{"formula": "TlHgAsS₃(110) surface", "sg": "Cmce", "case": "Tl termination above S and 2 S, from the bulk band edges", "xc": "DFT-HSE06", "surface electron affinity [eV]": 3.73}
{"formula": "β-silicon nitride", "sg": "P6₃/m", "case": "-2.4% uniaxial deformation along [0001]", "expt.": "unstrained Si3N4 (P63/m): volume = 10.39 Å³/atom (200 K, diffraction)", "xc": "PET-OMat-S (machine-learned potential)", "volume [Å³/atom]": 10.5}
{"formula": "SrAu2GeS2Se2", "sg": "C2", "xc": "r2SCAN+rVV10", "hole mass (harmonic mean over directions) [m_e]": 0.544}
{"formula": "wurtzite Ge₀.₅Si₀.₅", "sg": "P6₃mc", "xc": "HSE06 + spin-orbit coupling", "undoped Seebeck coefficient (600 K) [μV/K]": -262, "undoped Seebeck coefficient (900 K) [μV/K]": -218}
{"formula": "Pd₄Zn₃In₂", "sg": "C2/m", "xc": "DFT-r2SCAN", "elastic constant (C11) [GPa]": 198, "elastic constant (C12) [GPa]": 124, "elastic constant (C13) [GPa]": 101, "elastic constant (C22) [GPa]": 156, "elastic constant (C23) [GPa]": 119, "elastic constant (C33) [GPa]": 170}
{"formula": "Rh₂HfIn", "sg": "Fm3̄m", "xc": "DFT-r2SCAN", "states at the Fermi level per eV per atom of its element (Rh 4d)": 0.76, "states at the Fermi level per eV per atom of its element (Hf 5d)": 0.50, "states at the Fermi level per eV per atom of its element (In 5s)": 0.024, "states at the Fermi level per eV per atom of its element (In 5p)": 0.41}
{"formula": "SrPdH3", "sg": "Pm-3m", "xc": "DFT-r2SCAN", "wavelength (dip in reflectance) [nm]": 530, "reflectance (dip in reflectance) [%]": 8}
{"formula": "KBi₂NbO₆", "sg": "C2/m", "xc": "DFT-r2SCAN", "volume [Å³/atom]": 15.8}
{"formula": "TiMnH", "sg": "Pmma", "xc": "DFT-r2SCAN", "largest atomic moment [μB]": 2.28, "magnetisation [T]": 0.50, "size of the spin polarisation at Fermi level [%]": 35, "lead of parallel spins over the best other order [meV per magnetic atom]": -67}
{"formula": "AlTa₄S₈", "sg": "F4̄3m", "xc": "DFT-r2SCAN", "interband ε2 (3 eV)": 8.4, "interband ε2 (5 eV)": 6.7}
{"formula": "Ba₆Si₂O(101̄) surface", "sg": "P2₁/c", "case": "Ba termination above Ba and Ba, from the bulk band edges", "xc": "DFT-HSE06", "surface electron affinity [eV]": 1.78}
{"formula": "non-crystalline SnO₂-ZnO (47 mol% ZnO, balance SnO₂)", "xc": "r2SCAN+rVV10", "remark": "a learned potential made the glass", "mean Born charge (O) [e]": -2.06, "mean Born charge (Sn) [e]": 4.00, "mean Born charge (Zn) [e]": 2.20}
{"formula": "uvarovite (Ca₃Cr₂Si₃O₁₂)", "xc": "DFT-r2SCAN", "net magnetic moment [μB/atom]": 0.00}
{"formula": "Ag₂InAlSe₄", "sg": "I4̄", "case": "temperature: 300", "xc": "DFT-PBEsol", "lattice thermal conductivity along c at 300 K by the Boltzmann equation in PBEsol [W/(m K)]": 0.81}
{"formula": "Ba₂Sr₃Pd", "sg": "Immm", "xc": "DFT-r2SCAN", "cohesive energy [eV/atom]": 2.48, "density [g/cm³]": 3.49}
{"formula": "Sr₆CdZr(BO₃)₆", "sg": "R3̄", "xc": "DFT-r2SCAN", "highest polar longitudinal frequency [cm-1]": 1373}
{"formula": "Gd₂Mn₂O₇", "sg": "Cmc2₁", "xc": "r2SCAN+U", "density [g/cm³]": 7.18, "energy above competing phases [meV/atom]": 68}
{"formula": "MnAl2", "sg": "P4/mmm", "xc": "WC", "density of states within about 0.2 eV of the Fermi level [states/eV per atom]": 0.538, "mean Fermi velocity [10⁵ m/s]": 3.913, "spin polarisation near the Fermi level [%]": -7.49, "largest spin moment on one atom [μB]": 1.460}
{"formula": "a-Hf₀.₉Sc₀.₁O₁.₉₅/AlGaAs₂ heterojunction", "xc": "r2SCAN with hybrid band edges", "remark": "a learned potential made the glass; this method failed its lab check", "electron barrier [eV]": 1.305, "hole barrier [eV]": 3.021}
{"formula": "AcMg9Ag2", "sg": "I41/amd", "xc": "Meep, on r2SCAN", "wire-grid extinction ratio at 365 nm [dB]": 22.2, "wire-grid transmittance at 365 nm [%]": 75}
{"formula": "Pm3̄m RuAl(110)/P4₂/mnm MoO₂(101) interface, coincidence cell 2", "xc": "r2SCAN+rVV10", "work of separation [J/m²]": 2.83, "shortest distance across [Å]": 1.90}
{"formula": "LaMgIr", "sg": "P6̄2m", "xc": "DFT-r2SCAN", "permittivity at 633 nm (ε1)": 0.24, "permittivity at 633 nm (ε2)": 20}
{"formula": "InSn₂VCl₈", "sg": "P1̄", "xc": "r2SCAN+U+rVV10", "electron density of states mass [m_e]": 4.2, "effective density of conduction states at 300 K [per cm³]": 2.2e+20, "distance to the next conduction band of its spin [eV]": 1.25, "distance to the conduction bottom of the other spin [eV]": 1.26, "hole mass [m_e]": 3.2, "hole density of states mass [m_e]": 5.0}
{"formula": "BaSrBeAs₂", "sg": "Cm", "xc": "r2SCAN+SOC", "volume [Å³/atom]": 28.8}